How well do first-principles methods describe face-centered cubic Ag?

Density. In the lab it is 10490 kg/m³, or 10.49 g/cm³ (>99% pure) and 10.5 g/cm³ (cubic close-packed). Calculations give 10.36 g/cm³ with DFT-r2SCAN, 10.05 g/cm³ with DFT-PBE, 10.58 g/cm³ with r²SCAN+rVV10, 10.77 g/cm³ with DFT-PBEsol and 11.17 g/cm³ with DFT (LDA).

Volume. In the lab it is 17.06 Å³/atom (diffraction) and 17.05 Å³/atom (293 K, diffraction). Calculations give 16.64 Å³/atom with DFT-PBEsol, 16.85 Å³/atom with HSEsol, 17.3 Å³/atom with DFT-r2SCAN, 17.46 Å³/atom with PET-MAD-S 1.6 (machine-learned potential), 16.8 Å³/atom with vdW-DF-C09, 17.83 Å³/atom with DFT-PBE, 17.34 Å³/atom with r²SCANh, 16.04 Å³/atom with DFT (LDA), 17.7 Å³/atom with PBE+SOC, 17.68 Å³/atom with PBE0, 16.79 Å³/atom with vdW-DF-cx, 16.81 Å³/atom with OFR2, 18.91 Å³/atom with B3LYP and 19.26 Å³/atom with SCC-DFTB (tight binding).

Resistivity at 300 K. In the lab it is 1.6 μΩ cm (300 K) and 1.59 μΩ cm (bulk). Calculations give 1.639 μΩ cm with DFT-PBEsol and 1.776 μΩ cm with DFT-r2SCAN.

Plasma energy. In the lab it is 9.2 eV (Drude fit with constant interband permittivity), 9 eV, 9.1 eV (300 K, infrared Drude fit) and 8.9 eV (Drude fit to optical data). Calculations give 9.207 eV with DFT-PBEsol, 8.989 eV with DFT-PBE, 9.333 eV with DFT-r2SCAN, 9.092 eV with PW91, 8.96 eV with revPBE, 9.372 eV with SCAN, 8.803 eV with BLYP, 9.366 eV with r²SCAN+D4, 8.963 eV with LAK, 9.197 eV with PBE+D3(BJ), 9.223 eV with DFT (LDA), 9.293 eV with SCAN+rVV10, 9.088 eV with TPSS and 9.389 eV with r²SCAN+rVV10.

Lattice constant a. Experiment gives 4.085 Å. Calculations give 4.14 Å with DFT-HSE06, 4.103 Å with rev-vdW-DF2, 4.003 Å with DFT (LDA), 4.109 Å with r²SCANh, 4.147 Å with DFT-PBE, 4.211 Å with RPBE, 4.044 Å with revPBE+D3, 4.04 Å with HSE06+D3, 4.053 Å with DFT-PBEsol, 4.051 Å with revTPSS, 4.105 Å with DFT-r2SCAN, 4.212 Å with BEEF-vdW, 4.135 Å with PBE0 and 4.065 Å with vdW-DF-cx.

Entropy at 300 K. Measurements give 42.6 J/(mol K) (standard entropy, 298.15 K, evaluated compilation), 42.55 J/(mol K) (standard entropy, native silver, 298 K) and 10.2 cal/(mol K) (standard entropy, 298 K, heat capacity integration). Calculations give 44.26 J/(K mol Ag) with DFT-PBE, 40.65 J/(K mol Ag) with PET-OMAD-S (machine-learned potential), 40.12 J/(K mol Ag) with DFT (LDA) and 41.27 J/(K mol Ag) with DFT-PBEsol.

Shear modulus. Experiment gives 30.3 GPa (fcc) and 30 GPa (polycrystal, annealed, commercial purity). Calculations give 32.08 GPa with optB86b-vdW, 26.1 GPa with DFT-HSE06, 23.5 GPa with RPBE, 22.05 GPa with GFN1-xTB (tight binding), 24.69 GPa with revPBE, 29.77 GPa with DFT-r2SCAN, 32.5 GPa with HSEsol, 31.5 GPa with r²SCAN+D4, 35.14 GPa with DFT-PBEsol, 33.21 GPa with vdW-DF-C09, 38.43 GPa with DFT (LDA), 30.06 GPa with PET-MAD-S 1.6 (machine-learned potential), 27.54 GPa with DFT-PBE and 39.3 GPa with revTPSS.

Poisson's ratio. Measurements give 0.367 (isotropic), 0.38 (bulk), 0.36 (polycrystalline average) and 0.37 (fcc, 298 K). Calculations give 0.365 with DFT-PBEsol, 0.394 with CHGNet 0.3.0 (machine-learned potential), 0.365 with vdW-DF-cx, 0.37 with SCAN, 0.364 with optB86b-vdW, 0.369 with DFT-r2SCAN, 0.353 with DFT-HSE06, 0.362 with PBE+rVV10L, 0.362 with DFT-PBE, 0.367 with PW91, 0.372 with DFT (LDA), 0.357 with revPBE, 0.366 with r²SCAN+D3(BJ) and 0.357 with RPBE.

Longitudinal speed of sound. Experiment gives 3.65 km/s (isotropic) and 3636 m/s, or 3.636 km/s (fcc). Calculations give 3.952 km/s with WC, 3.566 km/s with PBE+SOC, 4.125 km/s with DFT (LDA), 3.723 km/s with PBE+rVV10L, 3.789 km/s with optB86b-vdW, 3.811 km/s with SCAN, 3.533 km/s with DFT-HSE06, 3.732 km/s with DFT-r2SCAN, 3.409 km/s with PET-OMat-S (machine-learned potential), 3.929 km/s with DFT-PBEsol, 3.315 km/s with RPBE, 3.574 km/s with DFT-PBE, 3.05 km/s with vdW-DF2 and 3.437 km/s with MACE-MPA-0 (machine-learned potential).